Computed values

Task: estimate the r²SCAN+U result for trigonal CuScO$_2$ (copper scandium oxide) (space group P3m1).
Answer: mean atomic volume 11.7 A^3/atom
Experiment gives CuScO2 (P63/mmc) a volume of 12.79 Å³/atom (300 K, diffraction).

Task: estimate the DFT-r2SCAN result for monoclinic As$_3$Ni$_4$Sb (space group P2$_1$/m).
Answer: theoretical density 8.10 g/cm³, energy above the lowest-energy combination of other phases 34 meV per atom, crystal binding energy relative to isolated atoms 3.98 eV per atom and density of states at the Fermi level 0.49 per eV per atom

Task: estimate the r²SCAN+rVV10 shifted to the HSE06 gap result for YOCl (space group R-3m).
Answer: refractive index extrapolated to infinite wavelength 1.84, ε$_{inf}$ 3.39, refractive index at a wavelength of 589 nm 1.87, optical birefringence (λ → ∞) 0.022, birefringence Δn at 589 nm 0.024 and Abbe number 49

Q: What does PBEsol+DMFT give for tetragonal Fe$_2$La$_2$O$_3$S$_2$ (space group I4/mmm) (+1.2% uniaxial strain along [110])?
A: The largest persistent d-electron local moment in the paramagnet is 3.789 μB and the instantaneous d-shell moment (maximum over sites) is 3.820 μB.

Q: What does DFT-r2SCAN give for the (01-13) surface of Hf3C2N (space group P-3m1)?
A: The surface energy σ is 2.17 J m⁻².

Task: estimate the GAM result for Ti3Ir (space group P4/mmm) (remark: without LO-TO splitting).
Answer: top zone-centre optical mode 286 cm^-1

Q: What does r²SCAN, at 300 K with vibrations give for orthorhombic Ca$_2$PrSi$_4$ (space group Immm)?
A: The mean atomic volume at T = 300 K (r²SCAN, lattice vibrations included) is 22.66 A^3/atom.

Q: What does DFT-PBEsol give for orthorhombic GeSe$_2$Sn$_2$Te (space group Fmm2)?
A: The E$_{form}$ is -0.31 eV per atom.

Q: What does DFT-r2SCAN give for monoclinic AuPd$_2$Pt$_3$ (space group C2/m)?
A: The absorption cross section per unit volume of a small sphere in water from 400 to 700 nm is 14 μm²/μm³ and the absorption cross section per unit volume of a small sphere in water from 700 to 1350 nm is 2.4 μm²/μm³.

Task: estimate the optB88-vdW result for the (11-20) surface of trigonal C$_2$Hf$_2$NTa (space group P3m1) (4.8 Å film) (remark: doubtful: it includes the strain energy of another functional's geometry).
Answer: surface energy σ 3.63 J m⁻²

Task: estimate the DFT-r2SCAN result for tetragonal Cu$_2$InZr$_2$ (space group P4$_2$/mnm).
Answer: V$_{zz}$ at the Cu nucleus 3.01 ×10²¹ V/m², Cu-site field-gradient asymmetry parameter 0.82, abs(C$_Q$) for Cu 16.0 MHz, maximum copper nuclear quadrupole resonance (NQR) frequency 8.84 MHz, V$_{zz}$ at the In nucleus 8.94 ×10²¹ V/m² and In-site field-gradient asymmetry parameter 0.00

Task: estimate the HLE17 result for tetragonal GeO$_8$Sn$_3$ (space group P-4m2).
Answer: calculated E$_g$ (direct) 1.982 eV

Task: estimate the r²SCAN+U+rVV10 result for Cs2LiCrI6 (space group P-3m1).
Answer: shortest Cr–I distance 2.77 angstrom, shortest Li–I distance 2.91 angstrom and shortest Cs–I distance 4.02 angstrom

Task: estimate the PET-OMat-S (machine-learned potential) result for tetragonal AgSeTl (space group P4/nmm).
Answer: E$_{form}$ -0.27 eV per atom
As measured, AgSeTl (phase not stated) has a formation enthalpy of -75.8 kJ/mol (298 K, EMF).

Q: What does OFR2 give for monoclinic Ag$_4$Cu$_4$O$_5$P (space group C2) (far pair)?
A: The DOS near E$_F$ (about ±0.4 eV) is 0.295 states/eV per atom.

Q: What does optB88-vdW give for rhombohedral AsGa$_3$N$_2$ (space group R32)?
A: The calculated E$_g$ (direct) is 1.704 eV.